Within DFT (r2SCAN), tetragonal Al₃Co₂Ti (space group P4/mmm, #123) is found to have a magnetization M of 0.00 Bohr magnetons per atom.
orthorhombic CoMgGe (space group Pnma, #62) was studied in DFT (r2SCAN), where its magnetization M equals 0.00 Bohr magnetons per atom.
Within DFT (r2SCAN), orthorhombic Fe₂CoS₃ (space group Imm2, #44) is found to have a magnetization M of 0.00 Bohr magnetons per atom.
orthorhombic BiCu₂O₆As (space group Pnma, #62) was studied in DFT (r2SCAN), where its magnetization M equals 0.00 Bohr magnetons per atom.
rhombohedral GaBi₂CaO₆ (space group R3, #146) was studied in DFT (r2SCAN), where its magnetization M equals 0.10 Bohr magnetons per atom.
FeW6O12 (space group R3) was studied in DFT (r2SCAN), where its magnetization M equals 0.00 Bohr magnetons per atom.
tetragonal Rh₄Fe₃Ge (space group P4/mmm, #123) was studied in DFT (r2SCAN), where its magnetization M equals 0.49 Bohr magnetons per atom.
monoclinic NiCu₄Si₂S₇ (space group C2, #5) (at 6 GPa) was studied in DFT-PBEsol, where its magnetization M equals 0.07 Bohr magnetons per atom.
Within OFR2, U3O8 (space group Cmmm) (started as C222) is found to have a magnetization M of 0.18 Bohr magnetons per atom.
CoPt3 (space group Pm-3m) (+0.75% uniaxial strain along [110]) was studied in DFT (r2SCAN), where its magnetization M equals 0.77 Bohr magnetons per atom. In experiments on unstrained Co0.25Pt0.75 (Pm-3m), the saturation moment per atom is 0.61 μB.
Sc2WOs3 (space group P-3m1) was studied in DFT (r2SCAN), where its magnetization M equals 0.00 Bohr magnetons per atom.
monoclinic Rh₆WV₃ (space group P2₁/m, #11) was studied in DFT (r2SCAN), where its magnetization M equals 0.00 Bohr magnetons per atom.